FeV2O6 [P-1] / r2SCAN+U / mass density: 4.16 g/cm³ / energy above the lowest-energy combination of other phases: 26 meV atom⁻¹
Sr2U(SeH)Se4 [Cmc21] / r2SCAN+rVV10 / magnetic moment per atom: 0.00 μB/atom
CuPtRhMn [F-43m] / r2SCAN + SOC / m_orb(Cu) for M ∥ [110]: 0.004 Bohr magnetons
Fr3PaTe8 [I-42m] / r2SCAN+rVV10 / nearest-neighbour Te–Te distance: 2.76 angstrom / shortest Pa–Te bond length: 3.04 angstrom / shortest Fr–Te bond length: 3.72 angstrom
Mo4ThRb4O16 [C2/c] / DFT-r2SCAN / energy offset between the first and second valence bands: 0.00 eV
MoTiGdO6 [Pna2_1] / HSE06, on the structure from r2SCAN+U, of the electrons alone, at long wavelengths / index of refraction: 2.347 / optical anisotropy Δn: 0.095
AlHg2CuTe4 [Pmn2_1] / AMSET without the carriers' screening of phonons (r2SCAN's bands fitted to HSE06's, with spin-orbit coupling) / polar optical phonon (POP) fraction of intrinsic hole scattering at 600 K: 96 % / ratio of the maximum p-type power factor along the best axis to the worst-axis power factor at the same carrier concentration (AMSET, 600 K): 1.1 / maximum p-type power factor along the best axis at 600 K from AMSET: 12.8 μW/(cm K²) / p-type conductivity at p = 10¹⁹ cm⁻³ and 600 K (AMSET): 32 S/cm / hole mobility at p = 10¹⁹ cm⁻³ and 600 K (AMSET): 20 cm2/V·s
PbLu2Br2 [R-3m] / rVV10 / lowest zone-center optical phonon frequency (negative if imaginary): 62.69 cm-1
AlNaSe2 [I-42d], under uniaxial strain of +0.8% in the [110] direction / DFT-r2SCAN / volume: 26.2 A^3/atom [experiment: unstrained AlNaSe2 (C2/c): volume = 24.88 Å³/atom (diffraction)]
Rb2Se5 [P2_12_12_1] / r2SCAN+rVV10 / volume: 31.3 A^3/atom [experiment: volume = 32.22 Å³/atom (diffraction)]
Sn6Co6Zr [P6/mmm] / DFT-r2SCAN / average QTAIM atomic volume of Zr: 15.6 Å3 / average QTAIM atomic volume of Co: 13.1 Å3 / average QTAIM atomic volume of Sn: 19.7 Å3
C16H20N2O [C2] / r2SCAN+rVV10 / energy offset between the first and second valence bands: 0.00 eV
TiCr2Te4(001) slab [C2/m], top layer half a plane of Cr, then Te / r2SCAN+rVV10 / γ_avg: 0.94 J/m² / average of the principal surface stresses (mean of both faces, tension positive): 0.1 N/m
ZnNbSc2 [P4/mmm] / DFT-r2SCAN / volume: 19.5 A^3/atom
Mn5Ga [Cmmm] / DFT-PBEsol / bulk modulus: 225 GPa
AgYTeSe [P2_1], at 300 kelvin / r2SCAN+rVV10 / lattice thermal conductivity along the a axis: 1.0 W m-1 K-1 / lattice thermal conductivity κl in the b direction: 1.1 W m-1 K-1 / κ_lat (c axis): 1.0 W m-1 K-1
Mo2ScB4 [Immm] / DFT-HSE06 / lowest zone-center optical phonon frequency (negative if imaginary): 205.7 cm-1
ZrP2S7 [Fddd], at 300 kelvin / r2SCAN+rVV10 / force from third-order IFCs as % of that from second-order IFCs at classical thermal displacements: 15 / 4ph percentage of the scattering rate of heat-carrying modes: 6 / percent of lattice heat conduction due to interband phonon tunneling: 10
YLaSiSe [R3m], with the lattice vectors of LaYGeSe / DFT-r2SCAN (remark: doubtful) / electron-phonon resistivity at 300 K: 63.0 μΩ cm
SnPtMgLi [F-43m] / DFT-r2SCAN (remark: metallic, and in good metals electrons carry most of the heat) / κe (Wiedemann–Franz, 300 K): 82 W m-1 K-1 / Pugh's ratio B/G: 2.20 / compressional wave velocity: 4.29 km s⁻¹ / transverse sound velocity: 2.28 km s⁻¹ / average acoustic velocity: 2.55 km s⁻¹ / Debye temperature: 297 K / κ_min: 0.75 W m-1 K-1
Y2OS2 [P2_1/c], H interstitial, at the defect's most favorable μ limit / r2SCAN with HSE06 band edges / formation energy at the VBM for charge state +1: -0.05 eV / formation energy at the VBM for charge state 0: 2.70 eV / formation energy at the VBM for charge state -1: 3.90 eV
Sr4PSbICl [P1] / DFT-r2SCAN / volume: 35.9 A^3/atom
NaCaBi [P-62m], (10-10) surface / DFT-r2SCAN / E_surf: 0.61 J/m²
KRbS [Pnma], p-type conduction / HSE06 + SOC / Seebeck coefficient at 900 K and a carrier concentration of 1e+18 cm⁻³: 865 uV/K / Seebeck coefficient at 900 K and a carrier concentration of 1e+19 cm⁻³: 667 uV/K / Seebeck coefficient at 900 K and a carrier concentration of 1e+20 cm⁻³: 469 uV/K / Seebeck coefficient at 900 K and a carrier concentration of 1e+21 cm⁻³: 275 uV/K
MoVZnO4 [C2/c] / r2SCAN+U / Zn-site Vzz: 1.16 ×10²¹ V/m² / asymmetry parameter of the electric field gradient at Zn: 0.32 / Zn NQCC (absolute value): 3.41 MHz / max. NQR freq. (Zn): 1.00 MHz / V-site Vzz: -7.41 ×10²¹ V/m² / asymmetry parameter of the electric field gradient at V: 0.38
SrCaS4 [C2/m] / DFT-PBEsol / E_f: -1.35 eV atom⁻¹
C17H18FeO [P1] / r2SCAN+rVV10 / distance to the convex hull: 182 meV atom⁻¹ / E_coh: 4.94 eV atom⁻¹ / mass density: 1.55 g/cm³
InRh4Sc5 [P4/mmm] / DFT-r2SCAN / real relative permittivity (n² − k²) at 633 nm: -3.2 / imaginary part of the dielectric function at 633 nm: 13
Cd4Se3S [Pmn21] / DFT-HSE06 / calculated bandgap: 1.68 eV
Ga2Ba3Te6 [C2/c] / r2SCAN+rVV10 / Ga-site Vzz: -3.46 ×10²¹ V/m² / asymmetry parameter of the electric field gradient at Ga: 0.85 / Ga NQCC (absolute value): 14.3 MHz / max. NQR freq. (Ga): 7.96 MHz
BiSiS3 [R-3] / rev-vdW-DF2 / E_f: -0.51 eV atom⁻¹
orthorhombic barium disilicide / the RPA on formation and cohesion (on r2SCAN's orbitals) / ACFDT-RPA formation energy: -0.41 eV atom⁻¹ / RPA atomization energy per atom: 3.98 eV atom⁻¹ [experiment: formation enthalpy = -36.6 kcal/mol (298 K)]